With PET-MAD, harmonic, on a structure that the potential relaxed and DFT didn't, we obtain for BaPt5Sr3 (#63) an upper-to-lower edge frequency ratio of the lowest phonon band gap (machine-learning potential, 1 if no gap) of 1, a MLIP zero-point energy E_ZPE of 18.0 meV per atom and a S_vib (298 K, MLIP) of 418.5 J/(mol K).
With PBEsol+DMFT, we obtain for the (11-20) GaNiTa surface (#187) (8.2 Å thick layer) a γel of 7.800 mJ/(mol K²).
With r2SCAN+rVV10, we obtain for CaIn3La2Te6 (#12) an energy above the hull (EAH) of 139 meV per atom, a cohesion energy of 3.94 eV per atom, an electronic density of states at the Fermi level N(EF) of 0.39 per eV per atom, a bare Sommerfeld coefficient of 11.2 mJ/(mol K²), a ρ of 5.73 g/cm³ and a DFT+SOC formation energy of -1.135 eV per atom.
With r2SCAN+rVV10, we obtain for chalcopyrite As2MgSn (#122) a lattice vibrational entropy at 50 K of 19.2 J/(mol K), a lattice vibrational entropy at 100 K of 50.4 J/(mol K), a lattice vibrational entropy at 200 K of 102.0 J/(mol K), a lattice vibrational entropy at 298 K of 137.6 J/(mol K), a lattice vibrational entropy at 600 K of 204.8 J/(mol K) and a lattice vibrational entropy at 1000 K of 255.2 J/(mol K).
With PET-OMAD-S (machine-learned potential), we obtain for ZrCu2In (Fm-3m) (at 8 GPa) a lowest optical-branch frequency at the BZ center (negative for an imaginary mode) of 150.2 cm⁻¹, a directionally averaged linear coefficient of thermal expansion (CTE) at 300 K of 11.14 ppm/°C, a Grüneisen coefficient at a temperature of 300 K of 2.008, an isobaric heat capacity at 300 K of 96.84 J/(mol K) and an entropy at 298.15 K of 139.40 J/(mol K).
With r2SCAN+rVV10, we obtain for Bi3La2SnZn (#115) an energy above the hull (EAH) of 46 meV per atom, a cohesion energy of 3.76 eV per atom, an electronic density of states at the Fermi level N(EF) of 0.41 per eV per atom, a bare Sommerfeld coefficient of 6.72 mJ/(mol K²), a ρ of 8.66 g/cm³ and a DFT+SOC formation energy of -0.721 eV per atom.
Calculations on hcp Fe (#194) with PBEsol+DMFT yield a γel of 4.285 mJ/(mol K²). Measurements on Fe (bcc, Im-3m) find a Sommerfeld coefficient of 5 mJ/(mol K²).
With PBEsol+DMFT, we obtain for As2BaTi (#194) (fixed BaHfAs2 cell) a γel of 2.452 mJ/(mol K²).
Calculations on Ga2MnS2Se2 (#1) with DFT (r2SCAN) yield a lattice vibrational entropy at 50 K of 27.3 J/(mol K), a lattice vibrational entropy at 100 K of 78.4 J/(mol K), a lattice vibrational entropy at 200 K of 165.2 J/(mol K), a lattice vibrational entropy at 298 K of 226.8 J/(mol K), a lattice vibrational entropy at 600 K of 343.7 J/(mol K) and a lattice vibrational entropy at 1000 K of 431.9 J/(mol K).
Calculations on Cu2Ga3Y (#12) with DFT (r2SCAN) yield an energy above the hull (EAH) of 34 meV per atom, a cohesion energy of 3.84 eV per atom, an electronic density of states at the Fermi level N(EF) of 0.26 per eV per atom, a bare Sommerfeld coefficient of 3.72 mJ/(mol K²) and a ρ of 7.11 g/cm³.
With PBEsol+DMFT, we obtain for NTaV2 (#12) a γel of 7.332 mJ/(mol K²).
Calculations on CoMn (#51) (external pressure of 8 GPa) with PBEsol+DMFT yield a γel of 6.890 mJ/(mol K²).
With DFT (r2SCAN), we obtain for Al3Ge2La3Pt (#189) an energy above the hull (EAH) of 61 meV per atom, a cohesion energy of 4.89 eV per atom, an electronic density of states at the Fermi level N(EF) of 0.53 per eV per atom, a bare Sommerfeld coefficient of 11.34 mJ/(mol K²), a ρ of 6.80 g/cm³ and a DFT+SOC formation energy of -0.890 eV per atom.
Calculations on ZrPt2Ag (P4/mmm) with DFT (r2SCAN) yield an energy above the hull (EAH) of 75 meV per atom, a cohesion energy of 5.77 eV per atom, an electronic density of states at the Fermi level N(EF) of 0.27 per eV per atom, a bare Sommerfeld coefficient of 2.52 mJ/(mol K²), a ρ of 14.2 g/cm³ and a DFT+SOC formation energy of -0.761 eV per atom.
With DFT (r2SCAN), we obtain for CuMn10N8 (#12) an energy above the hull (EAH) of 80 meV per atom, a cohesion energy of 4.40 eV per atom, an electronic density of states at the Fermi level N(EF) of 0.24 per eV per atom, a bare Sommerfeld coefficient of 10.6 mJ/(mol K²) and a ρ of 6.12 g/cm³.
With DFT (r2SCAN), we obtain for AlIrSc (#189) an energy above the hull (EAH) of 58 meV per atom, a cohesion energy of 5.92 eV per atom, an electronic density of states at the Fermi level N(EF) of 0.63 per eV per atom, a bare Sommerfeld coefficient of 4.47 mJ/(mol K²), a ρ of 8.57 g/cm³ and a DFT+SOC formation energy of -0.991 eV per atom.
With DFT (r2SCAN), we obtain for Ba4YZn5 (#123) an energy above the hull (EAH) of 84 meV per atom, a cohesion energy of 2.14 eV per atom, an electronic density of states at the Fermi level N(EF) of 0.72 per eV per atom, a bare Sommerfeld coefficient of 16.9 mJ/(mol K²) and a ρ of 5.16 g/cm³.
Calculations on HfZr3V4Sn4 (Amm2) with PBEsol+DMFT yield a γel of 26.48 mJ/(mol K²).
With r2SCAN, harmonic, we obtain for rock-salt AsSn an upper-to-lower edge frequency ratio of the lowest phonon band gap (r2SCAN, 1 if no gap) of 1, a zero-point energy (r2SCAN) of 20.3 meV per atom and a vib. entropy (298 K, r2SCAN) of 84.8 J/(mol K).
Calculations on gamma-Ni2Zn11 with DFT (r2SCAN) yield an energy above the hull (EAH) of 0.0 meV per atom, a cohesion energy of 2.13 eV per atom, an electronic density of states at the Fermi level N(EF) of 0.13 per eV per atom, a bare Sommerfeld coefficient of 3.9 mJ/(mol K²) and a ρ of 8.11 g/cm³.
Calculations on Heusler AlCo2Ti (#225) (uniaxially strained by -1% along [110]) with PBEsol+DMFT yield a γel of 18.160 mJ/(mol K²).
Calculations on Au4Sc2Zn5 (#69) with DFT (r2SCAN) yield an energy above the hull (EAH) of 49 meV per atom, a cohesion energy of 3.10 eV per atom, an electronic density of states at the Fermi level N(EF) of 0.29 per eV per atom, a bare Sommerfeld coefficient of 7.6 mJ/(mol K²), a ρ of 10.22 g/cm³ and a DFT+SOC formation energy of -0.475 eV per atom.
Calculations on Cu5Sn4 with Pt on 7 of 15 Cu sites with DFT (r2SCAN) yield a relative formation volume of -7.04 %, a formation enthalpy ΔHf of -0.358 eV/atom and a reaction energy for formation from competing phases of 0.034 eV/atom.
With DFT (r2SCAN), we obtain for CeRuPO (P4/nmm) an energy above the hull (EAH) of 0.0 meV per atom, a cohesion energy of 6.35 eV per atom, an electronic density of states at the Fermi level N(EF) of 0.64 per eV per atom, a bare Sommerfeld coefficient of 6.00 mJ/(mol K²) and a ρ of 7.37 g/cm³. In experiments on it, the Sommerfeld coefficient is 76.8 mJ/(mol K²) (in the ferromagnetic state, extrapolated to 0 K, from the heat capacity, on a polycrystal).
Calculations on Ge2IrY2 (#127) with DFT (r2SCAN) yield an energy above the hull (EAH) of 49 meV per atom, a cohesion energy of 5.59 eV per atom, an electronic density of states at the Fermi level N(EF) of 0.46 per eV per atom, a bare Sommerfeld coefficient of 5.40 mJ/(mol K²), a ρ of 8.67 g/cm³ and a DFT+SOC formation energy of -0.964 eV per atom.
Calculations on Fe14VZn (#65) with DFT (r2SCAN) yield an energy above the hull (EAH) of 15 meV per atom, a cohesion energy of 4.49 eV per atom, an electronic density of states at the Fermi level N(EF) of 0.48 per eV per atom, a bare Sommerfeld coefficient of 17.9 mJ/(mol K²) and a ρ of 7.86 g/cm³.
With DFT (r2SCAN), we obtain for CuGaTa (#139) an energy above the hull (EAH) of 83 meV per atom, a cohesion energy of 5.07 eV per atom, an electronic density of states at the Fermi level N(EF) of 0.37 per eV per atom, a bare Sommerfeld coefficient of 2.58 mJ/(mol K²), a ρ of 11.9 g/cm³ and a DFT+SOC formation energy of -0.171 eV per atom.
Calculations on Sr2MnN3 (Cmce) with DFT (r2SCAN) yield a lattice vibrational entropy at 50 K of 10.2 J/(mol K), a lattice vibrational entropy at 100 K of 39.0 J/(mol K), a lattice vibrational entropy at 200 K of 94.8 J/(mol K), a lattice vibrational entropy at 298 K of 139.2 J/(mol K), a lattice vibrational entropy at 600 K of 230.4 J/(mol K) and a lattice vibrational entropy at 1000 K of 303.6 J/(mol K).
Calculations on silicon zirconium oxynitride glass (Si0.9Zr0.1O0.348N1.101) with r2SCAN+rVV10 (remark: a learned potential made the glass) yield a phonon contribution to the entropy at 300 K of 1.36 k_B per atom and an E_ZPE of 106 meV per atom.
With PBEsol+DMFT, we obtain for a thin film exposing the (100) face of B2Ta2W (about 12 Å thick, orientation given in the ordered crystal's axes, with niobium in place of the outermost tantalum) a γel of 6.065 mJ/(mol K²).
Calculations on Ru2Cu (P63/mmc) with PBEsol+DMFT yield a γel of 10.032 mJ/(mol K²).
With DFT (r2SCAN), we obtain for FePtRuV (#47) an energy above the hull (EAH) of 46 meV per atom, a cohesion energy of 5.67 eV per atom, an electronic density of states at the Fermi level N(EF) of 0.68 per eV per atom, a bare Sommerfeld coefficient of 6.36 mJ/(mol K²), a ρ of 12.24 g/cm³ and a DFT+SOC formation energy of -0.336 eV per atom.